| formula | symmetry | system | theory | remark | result | measured |
|---|---|---|---|---|---|---|
| SrGaAlS4 | P4/nbm | - | PET-OMat-S (machine-learned potential) | - | lowest zone-centre optic mode frequency (negative when imaginary) 55.23 cm^-1 | - |
| CoFe7 | Fm-3m | - | EAM (force field) | - | bulk modulus B 117 GPa | - |
| AgAu2Pb | Cmc21 | - | rev-vdW-DF2 | doubtful | near-Fermi-level density of states (DOS, window half-width ≈ 0.2 eV) 0.369 states/eV per atom | - |
| chalcopyrite CuGaS2 | I-42d | -2.4% (110) biaxial strain | DFT-HSE06 | - | average volume per atom 18.3 A^3/atom | unstrained CuGaS2 (I-42d): volume = 18.75 Å³/atom (diffraction) |